Computed values

Within HSE, ordered Ba0.5Sr0.5AgP [P-3m1] (-2.4% isotropic strain within the (0001) plane) is found to have a calculated band gap of 0.4 eV. Na2InBiBr6 [R3] was studied in LDA, where its volume equals 30 Å³/atom. KBaGeNbO6 [F-43m] was studied in r²SCAN, where its shear modulus equals 119 GPa and its Young's modulus equals 294 GPa. Within r²SCAN, CrFeP (001) [Pnma] (Cr termination above P) is found to have a surface energy of 2.3 J/m2. Within r2SCAN+rVV10, the Mössbauer signal from 121Sb nuclei in CsK2GaSb2 [Ibam] is found to have an isomer shift against InSb (Sb) of 0.47 mm/s, a quadrupole coupling (Sb) of 10.02 mm/s, a field gradient Vzz (Sb) of -22.9 ×10²¹ V/m² and a field gradient's asymmetry (Sb) of 0.64. KIrSe2 [R-3m] (in the unit cell of KIrS2) was studied in GGA-PBEsol, where its bulk modulus equals 113 GPa. BaPt3In2 [P6/mmm] was studied in r²SCAN, where its permittivity at 633 nm (ε1) equals -9.9 and its permittivity at 633 nm (ε2) equals 12. double perovskite Mn2FeSbO6 was studied in r2SCAN+U, where its bulk over shear modulus equals 2.17, its longitudinal sound speed equals 7.15 km/s, its transverse sound speed equals 3.82 km/s, its mean sound speed equals 4.27 km/s, its Debye temperature equals 574 K and its minimum lattice thermal conductivity equals 1.7 W/(m K). Within r²SCAN, NaPdH2 [P4/mmm] is found to have a field gradient Vzz (Na) of -0.11 ×10²¹ V/m², a field gradient's asymmetry (Na) of 0.00, a quadrupole coupling size (Na) of 0.270 MHz, a highest NQR line (Na) of 0.135 MHz, a field gradient Vzz (Pd) of 9.28 ×10²¹ V/m² and a field gradient's asymmetry (Pd) of 0.00. KC3O5N4H [P-1] was studied in HSE, where its calculated least direct gap equals 3.84 eV and its calculated band gap with spin-orbit coupling equals 3.84 eV. magnesium gallium selenide [R-3m] was studied in r2SCAN+rVV10, where its rms displacement along one axis at 0 K (Mg) equals 0.062 Å, its rms displacement along one axis at 0 K (Ga) equals 0.045 Å and its rms displacement along one axis at 0 K (Se) equals 0.045 Å. Within r²SCAN, Rh2Ir2Pt4P3 [I4_1md] is found to have a shear modulus of 77 GPa and a Young's modulus of 211 GPa. Ca2Pt2Al [Immm] was studied in r²SCAN, where its formation energy equals -1.1 eV/atom. Mg2ZnO3 [P-3m1] (at a temperature of 600 K) was studied in r²SCAN, where its lattice thermal conductivity equals 6.1 W/(m K), its isotopically pure lattice thermal conductivity equals 6.2 W/(m K), its lattice thermal conductivity in 100 nm grains equals 5.1 W/(m K), its lattice thermal diffusivity equals 1.5 mm²/s, its isochoric heat capacity equals 4.10 MJ/(m³ K) and its heat capacity weighted anharmonic linewidth percent of frequency equals 4.6. corundum-type In2O3 [R-3c] was studied in r²SCAN, where its nearest neighbours (In–O) equals 2.13 Å. IrO(Se2O5)(SeO3) [Cc] was studied in r2SCAN+rVV10, where its hole mass within layers equals 4.2 m_e, its hole density of states mass equals 7.0 m_e, its effective density of valence states at 300 K equals 4.6e+20 per cm³, its distance to the next valence band of its spin equals 0.00 eV and its distance to the valence top of the other spin equals 0.03 eV. indium(III) telluride [C2/m] was studied in r2SCAN+rVV10, where its volume equals 32 Å³/atom. Experimentally, In2Te3 (F-43m) has a volume of 35.18 Å³/atom (diffraction). InSnCrCl6 [P3] was studied in r2SCAN+rVV10, where its volume equals 25 Å³/atom. Ta5Fe [Cmmm] (alternating spin-up and spin-down (010) planes) was studied in GGA-PBEsol, where its density of states within about 0.4 eV of the Fermi level equals 0.941 states/eV per atom, its largest spin moment on one atom equals 0.359 μB and its energy relative to the ferromagnetic start equals -5.29 meV per Fe atom. Within r2SCAN+rVV10, Rb2KVS4 [Pmmn] is found to have an electrons per atom (filled shells, Rb 4p) of 6.0, a band centre from the valence band top (filled shells, Rb 4p) of -10.21 eV, an electrons per atom (filled shells, K 3p) of 6.0, a band centre from the valence band top (filled shells, K 3p) of -13.92 eV, an electrons per atom (filled shells, V 3d) of 3.7 and a band centre from the valence band top (filled shells, V 3d) of -2.41 eV. Ti3MoGa2 [P4/mmm] was studied in r²SCAN, where its elastic constant (C11) equals 187 GPa, its elastic constant (C12) equals 131 GPa, its elastic constant (C13) equals 103 GPa, its elastic constant (C33) equals 204 GPa, its elastic constant (C44) equals 67.1 GPa and its elastic constant (C66) equals 53.6 GPa. Within r²SCAN, Ti4AgIn [Cmmm] is found to have a volume of 18 Å³/atom. Within r²SCAN, Y3Zn2Ga7 [Cmmm] is found to have an elastic constant (C11) of 162 GPa, an elastic constant (C12) of 52.0 GPa, an elastic constant (C13) of 36.9 GPa, an elastic constant (C22) of 141 GPa, an elastic constant (C23) of 53.3 GPa and an elastic constant (C33) of 137 GPa. MgIn5Ga [P4/mmm] was studied in r²SCAN, where its electrons per atom (filled shells, In 5s) equals 1.2, its band centre from the Fermi level (filled shells, In 5s) equals -4.94 eV, its electrons per atom (filled shells, In 5p) equals 2.0, its band centre from the Fermi level (filled shells, In 5p) equals -3.44 eV, its electrons per atom (filled shells, Ga 4s) equals 1.2 and its band centre from the Fermi level (filled shells, Ga 4s) equals -5.71 eV.